Task: estimate the PET-OMAD-S (machine-learned potential) result for Ca₅PdCu₄ (P4/mmm).
Answer: V/N 21.3 Å3/atom

Experiment gives SrSnO3 (Pnma) a volume of 13.13 Å³/atom (diffraction).
Q: What does r2SCAN+D3(BJ) give for SrSnO₃ (Cmcm)?
A: The V/N is 13.1 Å3/atom.